Computed values

Formula & Space group & Case & Functional & Remark & Result & lab value \\
\hline
Ti6O & Cmmm & - & HSE06 & - & volume per atom 15 Å^3/atom & Ti6O (P-31m): volume = 15.43 Å³/atom (diffraction) \\
AuBe & #198 & (111) slab, terminated by 3 Be, with 3 Au beneath & r²SCAN & - & WF 4.5 eV & - \\
ordered Ta$_{0.75}$Nb$_{0.25}$V$_2$ & #156 & - & r²SCAN & - & shear elastic modulus 54.6 GPa; Young's modulus 151 GPa; Poisson ratio (ν) 0.38; mass per unit volume 9.66 g/cm³; bulk modulus 207 GPa; elastic anisotropy (universal index) 0.09 & - \\
YAgSi & P-62m & neutral Si vacancy, site 1a at 0 0 0, Si-rich & r²SCAN & - & formation energy 1.6 eV & - \\
Na$_2$NiH$_4$ & #139 & - & r²SCAN & - & hull distance 18 meV per atom; cohesive energy per atom 2.54 eV atom⁻¹; mass per unit volume 2.17 g/cm³ & - \\
Na$_5$TbW$_4$O$_{16}$ & #88 & - & r²SCAN & - & effective mass of electrons 5.10 m0 & - \\
TiPt$_6$Sn & #123 & - & PBEsol & - & volume per atom 15 Å^3/atom & - \\
KAcS2 & R-3m & - & r²SCAN+rVV10 shifted to the HSE06 gap & - & n$_o$(589 nm) 2.19; refractive index n in the crystallographic c direction at λ = 589 nm 2.07 & - \\
Ni$_2$IrPd & #166 & - & r²SCAN & - & E$_f$ 0.0 eV atom⁻¹ & - \\
O3-potassium chromium disulfide & - & - & r²SCAN & - & size of the Cr NMR quadrupolar coupling C$_Q$ 3.77 MHz; highest nuclear quadrupole resonance frequency of chromium 1.89 MHz; EFG tensor eigenvalue V$_{zz}$ for S -2.31 ×10²¹ V/m²; S quadrupolar asymmetry parameter η$_Q$ 0.00; size of the S NMR quadrupolar coupling C$_Q$ 3.88 MHz; highest nuclear quadrupole resonance frequency of sulfur 1.94 MHz & - \\
orthorhombic SiS2 & Ibam & - & r²SCAN+rVV10 and r²SCAN & - & Raman shift Δν̃ of the most intense peak 433 cm⁻¹; Raman peak area percent (strongest line) 51; Raman scattering efficiency S of the strongest mode 660 ×10⁻⁹ per cm per sr; total Raman scattering efficiency 1300 ×10⁻⁹ per cm per sr; orientationally averaged clamped-ion permittivity 3.93 & - \\
ordered W$_{0.8}$Mo$_{0.2}$ & #87 & - & r²SCAN & - & average Bader volume of W 16.1 Å3; average Bader volume of Mo 14.8 Å3 & - \\
HgZn3S3Te & R3m & +0.8% uniaxial strain along [1-100] & r²SCAN & - & lowest zone-center optical phonon frequency (negative if imaginary) 10.83 cm⁻¹ & - \\
Ca2CoWO6 & C2/m & - & HSE06 & - & calculated band gap 3.2 eV & - \\
Rb$_2$TlPaI$_8$ & #2 & - & r²SCAN+rVV10 & - & EFG tensor eigenvalue V$_{zz}$ for Pa 9.12 ×10²¹ V/m²; Pa quadrupolar asymmetry parameter η$_Q$ 0.36 & - \\
Sc$_3$InS$_6$ & #146 & V$_{Sc}$, site 3a at 0 0 0, in the growth that favours it most & r²SCAN with HSE06 band edges & further charges may be stable & formation energy at the VBM for charge state +3 0.19 eV; formation energy at the VBM for charge state +2 0.83 eV; formation energy at the VBM for charge state +1 1.37 eV; formation energy at the VBM for charge state -1 3.82 eV; formation energy at the VBM for charge state -3 5.54 eV & - \\
Hf$_3$RhN & #63 & - & r²SCAN & - & compression modulus 189 GPa & - \\
CsCa$_2$O$_6$I & #146 & - & r²SCAN & - & volume per atom 16 Å^3/atom & - \\
EuHg$_3$ & #194 & - & r²SCAN & - & volume per atom 26 Å^3/atom & - \\
NiGa$_3$O$_3$ & #12 & - & r²SCAN & - & calculated band gap 0.0 eV & - \\
CaAuGaO4 & P212121 & - & r²SCAN & - & mass per unit volume 6.61 g/cm³; ΔE vs. competing phases 75 meV per atom; cohesive energy per atom 4.59 eV atom⁻¹ & - \\
ZrPd8Cu2 & C2/m & - & r²SCAN & - & volume-normalised absorption cross-section of a small spherical particle in water over 400–700 nm 14 μm²/μm³; volume-normalised absorption cross-section of a small spherical particle in water over 700–1350 nm 3.4 μm²/μm³ & - \\
Cs2Tl3I2Br3 & C2/m & - & PBEsol & - & volume per atom 43 Å^3/atom & - \\
AgSc$_2$PuO$_8$ & #12 & - & r²SCAN shifted to the HSE06 gap & - & refractive index at 589 nm in a direction 27° from the a axis 2.26; n (λ = 589 nm, E at 33° to c) 2.69; index of refraction for b-polarized light (589 nm) 2.90 & - \\